We ran DFT-r2SCAN on CuAuCaSi<sub>2</sub> (F222) and found that its lattice parameter along the a axis is 5.877 Å, its unit-cell edge length b is 5.884 Å, its c lattice constant is 10.09 Å, its crystal density is 6.789 g/cm3, its mean nearest-neighbour (NN) spacing is 2.557 Å and its mean Au–neighbor distance (4 nearest neighbors) is 2.484 Å.
When conduction electrons in FeMg<sub>2</sub>SrH<sub>8</sub> (P-3m1) is calculated with r²SCAN + SOC, the thermopower S with 1e+18 carriers/cm³ at 900 K is -704 μV/K, the thermopower S with 1e+19 carriers/cm³ at 900 K is -506 μV/K, the thermopower S with 1e+20 carriers/cm³ at 900 K is -309 μV/K and the thermopower S with 1e+21 carriers/cm³ at 900 K is -130 μV/K.
When PuGaIn<sub>2</sub>Br<sub>6</sub> (R3) is calculated with r²SCAN+rVV10 shifted to the HSE06 gap, the n<sub>∞</sub> is 2.02, the electronic part of the relative permittivity (ε<sub>el</sub>) is 4.09, the refractive index at a wavelength of 589 nm is 2.09, the optical anisotropy Δn in the long-wavelength limit is 0.059, the birefringence at a wavelength of 589 nm is 0.067 and the E<sub>onset</sub> (direct absorption, α = 1/μm) is 2.86 eV.
We ran r²SCAN with HSE06 band edges on the v<sub>Mg</sub> defect in MgGeN<sub>2</sub> (Cm) (2a site at x = 0.25, y = 0, z = 0.75, in equilibrium with the competing phases the host would decompose into) (remark: further charges may be stable) and found that its defect formation energy of the +2 charge state for E<sub>F</sub> at the valence band edge is 5.06 eV, its defect formation energy of the +1 charge state for E<sub>F</sub> at the valence band edge is 5.51 eV, its defect formation energy of the 0 charge state for E<sub>F</sub> at the valence band edge is 5.48 eV, its defect formation energy of the -1 charge state for E<sub>F</sub> at the valence band edge is 6.33 eV and its defect formation energy of the -2 charge state for E<sub>F</sub> at the valence band edge is 8.15 eV.
We ran DFT-r2SCAN on Cu2MgRh4S8 (R-3m) and found that its nearest-neighbour Cu–S distance is 2.20 Å, its nearest-neighbour Rh–S distance is 2.35 Å and its nearest-neighbour Cu–Mg distance is 2.49 Å.
We ran r²SCAN+rVV10 on SnSe<sub>2</sub> (Fd-3m) and found that its formation energy per atom is -0.4 eV per atom. Experiment gives SnSe2 (P-3m1) a formation enthalpy of -124.7 kJ/mol (298 K).
We ran DFT-PBEsol on YAP (AlYO<sub>3</sub>) (-1.6% biaxial strain parallel to (001)) and found that its lowest zone-center optical phonon frequency (negative if imaginary) is 129.9 cm-1, its direction-averaged optical dielectric constant is 4.172 and its static refractive index n(0) averaged over directions is 2.043. Experiment gives unstrained AlYO3 (Pnma) a refractive index of 1.95. Experiment gives unstrained AlYO3 (orthorhombic distorted perovskite (Pbnm), Pnma) an electronic permittivity of 3.677 (single crystal, along a, 300 K, spectroscopic ellipsometry).
We ran DFT-r2SCAN on Ti2V5W5 (P3m1) and found that its N(E<sub>F</sub>) with SOC is 0.84 per eV per atom and its cohesive energy E<sub>c</sub> including the spin-orbit interaction is 5.90 eV per atom.
We ran DFT-r2SCAN on Al<sub>9</sub>Fe<sub>2</sub>Mg (P6/mmm) and found that its V<sub>zz</sub>(Mg) is 0.11 ×10²¹ V/m², its electric field gradient asymmetry η at the magnesium nucleus is 0.02, its unsigned quadrupole coupling constant (QCC) of Mg is 0.515 MHz, its highest NQR transition frequency for Mg is 0.155 MHz, its V<sub>zz</sub>(Fe) is 4.19 ×10²¹ V/m² and its electric field gradient asymmetry η at the iron nucleus is 0.06.
We ran PBEsol+DMFT on Al<sub>2</sub>RhIrFe<sub>2</sub>Ti<sub>2</sub> (P-4m2) and found that its highest long-lived on-site d-electron moment in the paramagnetic (PM) phase is 0.078 μ_B and its largest instantaneous d-electron local moment is 1.644 μ_B.
When conduction electrons in wurtzite-derived CdGeN<sub>2</sub> is calculated with r²SCAN + SOC, the thermopower S with 1e+18 carriers/cm³ at 600 K is -348 μV/K, the thermopower S with 1e+19 carriers/cm³ at 600 K is -166 μV/K and the thermopower S with 1e+20 carriers/cm³ at 600 K is -52 μV/K.
When RbTlB<sub>2</sub>F<sub>8</sub> (R-3m) is calculated with DFT-r2SCAN, the hole effective mass in the ab plane is 3.6 m₀.
We ran r²SCAN+D4 on Ta<sub>6</sub>C<sub>5</sub> (R-3m) and found that its V/N is 12 Å^3/atom.
When In<sub>2</sub>Ba<sub>3</sub>O<sub>5</sub>Se (P4/mmm) is calculated with DFT-r2SCAN, the frequency of the strongest IR mode is 241 cm-1, the maximum IR mode intensity is 2013 km/mol, the sum of infrared (IR) band intensities is 7152 km/mol and the maximum polar LO phonon wavenumber is 721 cm-1.
When Au<sub>5</sub>Cu<sub>2</sub>Pd<sub>2</sub> (P-1) is calculated with DFT-r2SCAN, the reflectance (λ = 450 nm) is 52 %, the reflectance (λ = 550 nm) is 58 %, the reflectance (λ = 633 nm) is 63 % and the reflectance (λ = 650 nm) is 64 %.
When Y3Ag4AlS8 (C2/m) is calculated with r²SCAN+rVV10, the V<sub>zz</sub>(Al) is 4.40 ×10²¹ V/m², the electric field gradient asymmetry η at the aluminum nucleus is 0.08, the unsigned quadrupole coupling constant (QCC) of Al is 15.6 MHz and the highest NQR transition frequency for Al is 4.68 MHz.
We ran DFT-PBEsol on MgCrRh4Ga2 (P4/mmm) and found that its net spin moment is 0.0 μ_B/atom.
We ran DFT (LDA) on the Ar<sub>i</sub><sup>0</sup> defect in PtNaRbF<sub>6</sub> (P312) (27 atoms per supercell, pure elements as reference) (remark: doubtful: it includes the strain energy of another functional's geometry) and found that its E<sub>f</sub> is 0.1 eV.
When AlGa<sub>2</sub>IrGd<sub>3</sub>Ge<sub>2</sub> (Amm2) is calculated with DFT-r2SCAN, the Gd 5d partial density of states at the Fermi level per eV per Gd atom is 0.40, the Gd 4f partial density of states at the Fermi level per eV per Gd atom is 0.034, the Ir 5d partial density of states at the Fermi level per eV per Ir atom is 0.14, the Ga 4s partial density of states at the Fermi level per eV per Ga atom is 0.010, the Ga 4p partial density of states at the Fermi level per eV per Ga atom is 0.11 and the Al 3p partial density of states at the Fermi level per eV per Al atom is 0.090.
We ran r²SCAN+rVV10 on CrTlP<sub>2</sub>Se<sub>7</sub> (C2) and found that its energy above the convex hull is 11 meV/atom, its atomisation energy per atom is 3.26 eV per atom, its crystal density is 4.96 g/cm3 and its energy of formation including the spin-orbit interaction is -0.322 eV per atom.
When Al<sub>2</sub>AgO<sub>3</sub>Br (Cm) (cell parameters taken from AgAl<sub>2</sub>O<sub>3</sub>I) is calculated with HSE12, the theoretical energy gap is 2.6 eV.
When BaZn<sub>2</sub>As<sub>2</sub>O<sub>8</sub> (P2<sub>1</sub>/c) is calculated with DFT-r2SCAN, the number of 5p electrons per barium atom in filled states is 5.9, the centroid of the occupied Ba 5p PDOS (E<sub>VBM</sub> = 0) is -10.08 eV, the number of 3d electrons per zinc atom in filled states is 9.9, the centroid of the occupied Zn 3d PDOS (E<sub>VBM</sub> = 0) is -3.66 eV, the number of 4s electrons per arsenic atom in filled states is 0.5 and the centroid of the occupied As 4s PDOS (E<sub>VBM</sub> = 0) is -8.19 eV.
When Ag2TeSO6 (Cm) is calculated with OFR2 (remark: doubtful: it includes the strain energy of another functional's geometry), the formation energy referenced to the C2/m phases of AgSO<sub>3</sub> and AgTeO<sub>3</sub> is 8.372 meV/atom.
We ran DFT-r2SCAN on Au<sub>2</sub>RhLa<sub>5</sub> (Pbam) and found that its theoretical energy gap is 0.0 eV.
We ran DFT-HSE06 on WTl<sub>6</sub>O<sub>12</sub> (R-3) and found that its theoretical energy gap is 1.4 eV.
When GdCoIn5 (P4/mmm) is calculated with DFT-r2SCAN, the C<sub>11</sub> is 131 GPa, the C<sub>12</sub> is 36.9 GPa, the C<sub>13</sub> is 44.8 GPa, the C<sub>33</sub> is 132 GPa, the C<sub>44</sub> is 35.3 GPa and the C<sub>66</sub> is 46.1 GPa.
When Y2PtSe (R-3m) is calculated with DFT-r2SCAN, the width of the hyperbolic frequency range is 0.00 eV and the mean interband ε″ (800–2500 nm) is 19.
When the Ge<sub>i</sub> defect in chalcopyrite MgGeAs<sub>2</sub> is calculated with DFT-HSE06 (remark: further charges may be stable), the double donor level (+2/+1) above E<sub>v</sub> is 0.87 eV, the double donor level (+2/+1) below E<sub>c</sub> is 0.66 eV, the donor level (+1/0) above E<sub>v</sub> is 1.05 eV and the donor level (+1/0) below E<sub>c</sub> is 0.48 eV.
When Ga<sub>2</sub>InPd<sub>9</sub> (P4/mmm) is calculated with DFT-r2SCAN, the nearest-neighbour Pd–Ga distance is 2.73 Å, the Pd–Pd nearest-neighbor distance is 2.73 Å and the nearest-neighbour Pd–In distance is 2.78 Å.
When MgCa<sub>4</sub>Te<sub>5</sub> (R-3m) is calculated with r²SCAN+rVV10, the rms displacement of Ca along c at 298 K is 0.109 Å, the 298 K rms displacement ⟨u_⊥c²⟩^(1/2) of calcium atoms is 0.107 Å, the rms displacement of Mg along c at 298 K is 0.132 Å, the 298 K rms displacement ⟨u_⊥c²⟩^(1/2) of magnesium atoms is 0.131 Å, the rms displacement of Te along c at 298 K is 0.099 Å and the 298 K rms displacement ⟨u_⊥c²⟩^(1/2) of tellurium atoms is 0.102 Å.
We ran DFT-HSE06 on electrons trapped by the film itself in a-SrTiO (atomic ratio Sr:Ti:O = 20:20:60) (avg. over sites) (remark: this method missed its lab check; a learned potential made the glass) and found that its unrelaxed charge transition level from E<sub>VBM</sub>, -1 → 0 in the -1 geometry is 2.80 eV, its vertical charge transition level below the CBM, charge -1 to 0 is 2.00 eV, its unrelaxed charge transition level from E<sub>VBM</sub>, -2 → -1 in the -2 geometry is 3.83 eV and its vertical charge transition level below the CBM, charge -2 to -1 is 0.97 eV.
When Zn<sub>2</sub>OS(110) surface (I-42d) (slab thickness = 5.2 Å) is calculated with DFT-HSE06, the mean nearest-neighbour (NN) spacing is 1.996 Å, the film thickness measured between the outermost atomic centers is 4.371 Å and the shortest interatomic distance is 1.869 Å.